TiFe2Pt3 in Pmmm, no. 47 / r²SCAN / volume-specific absorption cross-section σ_abs/V of a small sphere in H₂O (400–700 nm) 11 μm²/μm³ / volume-specific absorption cross-section σ_abs/V of a small sphere in H₂O (700–1350 nm) 4.6 μm²/μm³
Zn2PN3 in Cmc21, no. 36 / RPBE / unit-cell edge length a 9.494 Å / b-axis lattice constant 5.552 Å / lattice constant c 5.022 Å; vs observed: a = 9.378, b = 5.477, c = 4.924 Å (powder X-ray diffraction, on the paper's own axes)
trigonal praseodymium oxysulfide (01-11)/orthorhombic barium zinc oxysulfide (010) stack / r2SCAN+rVV10 with HSE06 band edges (remark: 4f levels left out) / valence band offset ΔE_v (positive if lower in BaZnOS) 0.08 eV / conduction band offset ΔE_c (positive if lower in BaZnOS) 0.58 eV
Gd2HfS5 in Pnma, no. 62 / r²SCAN / rate of change of the band gap with pressure -16.4 meV/GPa / calculated slope of E_g versus the natural logarithm of volume 1.45 eV / calculated V(∂E_g^dir/∂V) 1.45 eV / d ln M/d ln V 0.01 / hydrostatic bulk modulus 88.0 GPa
TlMgAlCl6 in P312, no. 149 / r2SCAN+rVV10 / effective mass of electrons 1.30 m0
MgAu5Sb in P4/mmm, no. 123 / r²SCAN / interband ε_2 at 0.5 eV 98 / interband ε_2 at 0.75 eV 60 / interband ε_2 at 1 eV 37 / interband ε_2 at 1.25 eV 21 / interband ε_2 at 1.5 eV 16 / interband ε_2 at 2 eV 9.6
CsTlPdS2 in Cm, no. 8 / HSEsol / calculated energy band gap 1.22 eV
trigonal hafnium disulfide (0001)/tetragonal silver gallium sulfide (110) stack / r2SCAN+rVV10 with HSE06 band edges / valence band offset ΔE_v (positive if lower in AgGaS2) -0.41 eV / conduction band offset ΔE_c (positive if lower in AgGaS2) -0.83 eV
BaSrTiO4 in I4mm, no. 107 / r²SCAN / frequency of the strongest IR mode 47 cm⁻¹ / IR intensity of the most intense mode 5745 km/mol / IR intensity summed over all modes 9930 km/mol / highest LO frequency of the IR-active modes 656 cm⁻¹
YRhIr (0 1 1) in Imma, no. 74, half a plane of Rh termination above Y / r²SCAN / isotropic surface stress f (tensile positive) 3.2 N/m
LuScO2I2 in C2/m, no. 12 / r2SCAN+rVV10 / hole effective mass along the b axis 0.30 m0 / m* of holes at 3° from the c-axis 6.3 m0 / hole effective mass at 3° from the normal to the bc plane 17 m0
Ba4In2O (0 0 1) in I41/amd, no. 141, slab thickness = 15.2 Å / HSE / calculated energy band gap 0.00 eV
ScFeNiGe2 in I-4m2 / OFR2 / density of states N(E) averaged over approximately E_F ± 0.2 eV 0.560 states/eV per atom
RbLiPu2Se4 in Cmcm, no. 63 / r2SCAN+rVV10 / nearest-neighbour Li–Se distance 2.49 Å / nearest-neighbour Pu–Se distance 2.91 Å / nearest-neighbour Rb–Se distance 3.38 Å
Fe3Br8 in C2/m, no. 12 / r2SCAN+U+rVV10 / separation of the two highest valence bands in the VBM spin channel 0.07 eV
Sc6GeAs2Te3 in C2/m, no. 12 / r²SCAN / Te 5p PDOS at E_F (states/eV/Te atom) 0.069